Simulation summary

- In₂Cu₂Te₃S [C2]: r²SCAN+rVV10 phonon entropy at 50 K 56.0 J/(mol K), phonon entropy at 100 K 136.0 J/(mol K), phonon entropy at 200 K 251.2 J/(mol K), phonon entropy at 298 K 325.6 J/(mol K), phonon entropy at 600 K 461.6 J/(mol K), phonon entropy at 1000 K 563.2 J/(mol K)
- AgAlTeSe [I212121]: r²SCAN+rVV10 phonon entropy at 50 K 32.8 J/(mol K), phonon entropy at 100 K 70.4 J/(mol K), phonon entropy at 200 K 124.4 J/(mol K), phonon entropy at 298 K 160.4 J/(mol K), phonon entropy at 600 K 227.6 J/(mol K), phonon entropy at 1000 K 278.0 J/(mol K)
- Ti₃O [P-31c]: r2SCAN meta-GGA phonon entropy at 50 K 2.4 J/(mol K), phonon entropy at 100 K 15.2 J/(mol K), phonon entropy at 200 K 51.2 J/(mol K), phonon entropy at 298 K 81.6 J/(mol K), phonon entropy at 600 K 145.2 J/(mol K), phonon entropy at 1000 K 194.4 J/(mol K)
- AgAlGeTe4 [I-4]: r²SCAN+rVV10 phonon entropy at 50 K 57.4 J/(mol K), phonon entropy at 100 K 128.8 J/(mol K), phonon entropy at 200 K 228.2 J/(mol K), phonon entropy at 298 K 293.3 J/(mol K), phonon entropy at 600 K 412.3 J/(mol K), phonon entropy at 1000 K 500.5 J/(mol K)
- Fe₃O₁₀P₂ [P2₁/c]: r²SCAN+U phonon entropy at 50 K 14 J/(mol K), phonon entropy at 100 K 56 J/(mol K), phonon entropy at 200 K 158 J/(mol K), phonon entropy at 298 K 248 J/(mol K), phonon entropy at 600 K 453 J/(mol K), phonon entropy at 1000 K 628 J/(mol K)
- GaPdY [Pnma]: r2SCAN meta-GGA phonon entropy at 50 K 14.7 J/(mol K), phonon entropy at 100 K 44.7 J/(mol K), phonon entropy at 200 K 88.8 J/(mol K), phonon entropy at 298 K 117.3 J/(mol K), phonon entropy at 600 K 168.6 J/(mol K), phonon entropy at 1000 K 206.4 J/(mol K)
- W₂CuTmO₈ [P2/c]: r2SCAN meta-GGA phonon entropy at 50 K 28 J/(mol K), phonon entropy at 100 K 80 J/(mol K), phonon entropy at 200 K 180 J/(mol K), phonon entropy at 298 K 263 J/(mol K), phonon entropy at 600 K 440 J/(mol K), phonon entropy at 1000 K 586 J/(mol K)
- CsCl-type InLa: r2SCAN meta-GGA phonon entropy at 50 K 22.2 J/(mol K), phonon entropy at 100 K 48.6 J/(mol K), phonon entropy at 200 K 80.6 J/(mol K), phonon entropy at 298 K 100.0 J/(mol K), phonon entropy at 600 K 134.6 J/(mol K), phonon entropy at 1000 K 160.0 J/(mol K)
- C16H24AgKN4O12 [I4/m]: r²SCAN+rVV10 phonon entropy at 50 K 93 J/(mol K), phonon entropy at 100 K 255 J/(mol K), phonon entropy at 200 K 516 J/(mol K), phonon entropy at 298 K 731 J/(mol K), phonon entropy at 600 K 1270 J/(mol K), phonon entropy at 1000 K 1798 J/(mol K)
- otavite (CdCO₃): r2SCAN meta-GGA phonon entropy at 50 K 9.0 J/(mol K), phonon entropy at 100 K 30.0 J/(mol K), phonon entropy at 200 K 68.0 J/(mol K), phonon entropy at 298 K 97.0 J/(mol K), phonon entropy at 600 K 161.5 J/(mol K), phonon entropy at 1000 K 218.0 J/(mol K); vs observed: standard entropy 103.9 J/(mol K) (298.15 K, adiabatic calorimetry)
- Tb₃WO₉B [P6₃]: r2SCAN meta-GGA phonon entropy at 50 K 21 J/(mol K), phonon entropy at 100 K 73 J/(mol K), phonon entropy at 200 K 181 J/(mol K), phonon entropy at 298 K 272 J/(mol K), phonon entropy at 600 K 472 J/(mol K), phonon entropy at 1000 K 638 J/(mol K)
- Al₃YN₄ [Cm]: r2SCAN meta-GGA phonon entropy at 50 K 4.0 J/(mol K), phonon entropy at 100 K 19.2 J/(mol K), phonon entropy at 200 K 63.2 J/(mol K), phonon entropy at 298 K 109.6 J/(mol K), phonon entropy at 600 K 220.8 J/(mol K), phonon entropy at 1000 K 316.0 J/(mol K)
- Ca5MnS6 [C2/m]: r2SCAN meta-GGA phonon entropy at 50 K 22 J/(mol K), phonon entropy at 100 K 96 J/(mol K), phonon entropy at 200 K 244 J/(mol K), phonon entropy at 298 K 349 J/(mol K), phonon entropy at 600 K 550 J/(mol K), phonon entropy at 1000 K 701 J/(mol K)
- Ba5P5I3 [C2/m]: r²SCAN+rVV10 phonon entropy at 50 K 112 J/(mol K), phonon entropy at 100 K 254 J/(mol K), phonon entropy at 200 K 441 J/(mol K), phonon entropy at 298 K 560 J/(mol K), phonon entropy at 600 K 780 J/(mol K), phonon entropy at 1000 K 944 J/(mol K)
- Mo₅B₂P [I4/mcm]: r2SCAN meta-GGA phonon entropy at 50 K 10.4 J/(mol K), phonon entropy at 100 K 48.0 J/(mol K), phonon entropy at 200 K 125.6 J/(mol K), phonon entropy at 298 K 187.2 J/(mol K), phonon entropy at 600 K 313.6 J/(mol K), phonon entropy at 1000 K 412.0 J/(mol K)
- CaPO3 [P21/c]: r2SCAN meta-GGA phonon entropy at 50 K 6.0 J/(mol K), phonon entropy at 100 K 23.5 J/(mol K), phonon entropy at 200 K 61.0 J/(mol K), phonon entropy at 298 K 92.0 J/(mol K), phonon entropy at 600 K 161.5 J/(mol K), phonon entropy at 1000 K 220.0 J/(mol K)
- C12H24INaO6 [R-3]: r²SCAN+rVV10 phonon entropy at 50 K 70 J/(mol K), phonon entropy at 100 K 167 J/(mol K), phonon entropy at 200 K 317 J/(mol K), phonon entropy at 298 K 444 J/(mol K), phonon entropy at 600 K 788 J/(mol K), phonon entropy at 1000 K 1157 J/(mol K)
- Ga₃Cs [I-4m2]: r2SCAN meta-GGA phonon entropy at 50 K 27.6 J/(mol K), phonon entropy at 100 K 71.2 J/(mol K), phonon entropy at 200 K 131.2 J/(mol K), phonon entropy at 298 K 169.2 J/(mol K), phonon entropy at 600 K 237.6 J/(mol K), phonon entropy at 1000 K 288.4 J/(mol K)
- anhydrite (CaSO₄): r2SCAN meta-GGA phonon entropy at 50 K 6.6 J/(mol K), phonon entropy at 100 K 27.6 J/(mol K), phonon entropy at 200 K 70.8 J/(mol K), phonon entropy at 298 K 106.2 J/(mol K), phonon entropy at 600 K 186.6 J/(mol K), phonon entropy at 1000 K 255.6 J/(mol K); vs observed: standard entropy 106.5 J/(mol K) (298 K, anhydrous)
- Li₃VO₄·6H₂O [R3]: r2SCAN meta-GGA phonon entropy at 50 K 21 J/(mol K), phonon entropy at 100 K 78 J/(mol K), phonon entropy at 200 K 203 J/(mol K), phonon entropy at 298 K 315 J/(mol K), phonon entropy at 600 K 585 J/(mol K), phonon entropy at 1000 K 835 J/(mol K)
- Nb4N5 [I4/m]: r2SCAN meta-GGA phonon entropy at 50 K 8.1 J/(mol K), phonon entropy at 100 K 37.8 J/(mol K), phonon entropy at 200 K 103.5 J/(mol K), phonon entropy at 298 K 163.8 J/(mol K), phonon entropy at 600 K 297.0 J/(mol K), phonon entropy at 1000 K 405.9 J/(mol K)
- RhSbO₄ [I4₁md]: r2SCAN meta-GGA phonon entropy at 50 K 3.6 J/(mol K), phonon entropy at 100 K 19.8 J/(mol K), phonon entropy at 200 K 61.2 J/(mol K), phonon entropy at 298 K 98.4 J/(mol K), phonon entropy at 600 K 184.8 J/(mol K), phonon entropy at 1000 K 256.8 J/(mol K)
- CdTl₂GeTe₄ [I-42m]: r²SCAN+rVV10 phonon entropy at 50 K 112.8 J/(mol K), phonon entropy at 100 K 216.8 J/(mol K), phonon entropy at 200 K 342.4 J/(mol K), phonon entropy at 298 K 419.2 J/(mol K), phonon entropy at 600 K 557.6 J/(mol K), phonon entropy at 1000 K 659.2 J/(mol K)
- Y5Ge2O12 [C2/m]: r2SCAN meta-GGA phonon entropy at 50 K 15 J/(mol K), phonon entropy at 100 K 76 J/(mol K), phonon entropy at 200 K 226 J/(mol K), phonon entropy at 298 K 359 J/(mol K), phonon entropy at 600 K 650 J/(mol K), phonon entropy at 1000 K 882 J/(mol K)